crystal  symmetry  case  functional  remark  result  observed
ordered Cs0.5Li0.5CuBr2  I222  -  BLYP  -  hole mass (harmonic mean over directions) 1.971 m_e  -
Sr5Sn2Bi6  Pbam  -  r2SCAN+rVV10  -  formation energy -0.8 eV/atom  -
monoclinic benzene (C6H6)  P21/c  at 0.5 GPa  rVV10  -  volume 9 Å³/atom  C6H6 (P21/c) at ambient pressure: volume 8.37 Å³/atom (120 K, diffraction)
ordered SnAs0.5P0.5  Amm2  -  r2SCAN  -  plasma frequency 7.23 eV; rms Fermi velocity 13.7 ×10⁵ m/s; resistivity times mean free path 13.2 ×10⁻¹⁶ Ω m²; lowest plasma frequency 2.71 eV; highest plasma frequency 8.79 eV; resistivity times mean free path along best axis 9.16 ×10⁻¹⁶ Ω m²  -
W(111) (Pm-3n) contact on Pr2O2Se(0001) (P-3m1)  -  -  r2SCAN+rVV10 with HSE06 band edges  this method failed a lab check: a barrier's change between two metals on one substrate; 4f levels left out  electron barrier 1.06 eV; hole barrier 1.94 eV  -
rocksalt zinc selenide  -  n-type conduction  r2SCAN with spin–orbit coupling  The undoped crystal's own electrons and holes change the coefficient by 10 μV/K or more up to 10²⁰ per cm³ at 300 K, up to 10²⁰ at 600 K and up to 10²¹ at 900 K, and the second set's often at heavier doping and lower temperature too. Those values, of which some even have their sign reversed, hang on the overlap, and on giving electrons and holes the same relaxation time. r2SCAN can close a real gap. HSE06 gives these bands no gap  Seebeck coefficient at 600 K (doping 1e+18 per cm³) 48 μV/K; Seebeck coefficient at 600 K (doping 1e+19 per cm³) 48 μV/K; Seebeck coefficient at 600 K (doping 1e+20 per cm³) 44 μV/K; Seebeck coefficient at 600 K (doping 1e+21 per cm³) -18 μV/K  -
K3La3CeS8  R-3m  -  r2SCAN+rVV10  -  nearest neighbours (Ce–S) 2.74 Å; nearest neighbours (La–S) 2.89 Å; nearest neighbours (K–S) 3.22 Å  -
AgCuMg2As2  Pm  -  r2SCAN  -  states at the Fermi level 0.029 per eV per atom  -
AgIn5Hf2B8O24  P6_3/m  neutral V_O defect  r2SCAN  -  change of the net moment by a vacancy 0.00 μB  -
Ni2MnV  I4/mmm  -  r2SCAN  -  net magnetic moment 0.0 μB/atom  -
ReV  Pm-3m  -  r2SCAN  -  density 14.29 g/cm³; mean distance to the nearest neighbour 2.616 Å; lattice constant a 3.021 Å; mean distance from the Re site to its 8 nearest neighbours 2.616 Å  -
Sn5SbTe4  I4/mmm  -  r2SCAN+rVV10  -  unscreened plasma energy of free electrons 3.09 eV; least unscreened plasma energy over polarisations 2.49 eV; lowest plasmon 14.85 eV; plasmonic quality −ε1/ε2 at 633 nm 0.80; sunlight absorbed by an opaque piece 29 %; daylight through a 10 nm film 13 %  -
Ga2Co3Ti  P4/mmm  -  r2SCAN  -  nearest neighbours (Co–Ga) 2.50 Å; nearest neighbours (Ti–Co) 2.52 Å  -
NaYPO4F  C2/m  S_F defect  r2SCAN with HSE06 band edges  further charges may be stable  transition level above valence band (+3/+2) 1.38 eV; transition level below conduction band (+3/+2) 6.14 eV; transition level above valence band (+2/+1) 1.53 eV; transition level below conduction band (+2/+1) 5.99 eV; transition level above valence band (+1/0) 2.79 eV; transition level below conduction band (+1/0) 4.73 eV  -
CoCrSe2  Pmm2  at 300 K  r2SCAN+rVV10  -  frequency below which heat is carried (50%) 44 cm-1; frequency below which heat is carried (90%) 99 cm-1  -
Cd2B2O5 (cadmium pyroborate)  P-1  Mn_Cd defect  HSE06  -  transition level above valence band (+2/+1) 0.23 eV; transition level below conduction band (+2/+1) 4.13 eV; transition level above valence band (+1/0) 1.87 eV; transition level below conduction band (+1/0) 2.49 eV  -